Simulation summary

the zirconium aluminum germanide ZrAl₂Ge (I4/mmm) was studied in r2SCAN+rVV10, where its calculated energy gap equals 0.00 eV.
Within DFT-HSE06, the potassium thallium vanadium fluoride KTl₂V₃F₁₂ (R-3m) is found to have a calculated energy gap of 3.11 eV.
Within WC, LaAu2Ga2 (I4/mmm) is found to have a calculated energy gap of 0.00 eV.
Within DFT-HSE06, C2H10Cl2N2O (P21/c) is found to have a calculated energy gap of 6.95 eV.
the zinc vanadium oxide ZnV₃O₈ (P2₁/m) was studied in DFT-HSE06, where its calculated energy gap equals 2.11 eV.
SnO2 (P3221) was studied in DFT-HSE06, where its calculated energy gap equals 3.47 eV. In the lab, SnO2 (P42/mnm) shows a band gap of 3.5 eV (n-type electrode).
Within HSE06+D3, C₄H₁₀N₂O₄ (P2₁2₁2₁) ((001)-plane biaxial strain: -1.5%, cell clamped out of plane) is found to have a calculated energy gap of 6.62 eV. Experimentally, unstrained C4H10N2O4 (P212121) has an optical gap of 5.1 eV (single crystal, UV-vis absorbance and diffuse reflectance edge).
Within GW (G0W0@r2SCAN), WHoO₄Cl (C2/m) (remark: 4f levels left out) is found to have a calculated energy gap of 6.10 eV.
Within DFT-HSE06, Na2ZnSn2S6 (Fdd2) is found to have a calculated energy gap of 2.83 eV. As measured, Na2ZnSn2S6 (Fdd2) has a band gap of 2.71 eV (orthorhombic).
rubidium tin bromide (Pnma) was studied in DFT-HSE06, where its calculated energy gap equals 3.35 eV.
the lithium copper uranium sulfide Li₃CuU₂S₆ (P-1) was studied in DFT-r2SCAN, where its calculated energy gap equals 0.00 eV.
the lanthanum platinum germanide La₂PtGe (Amm2) was studied in DFT-HSE06, where its calculated energy gap equals 0.00 eV.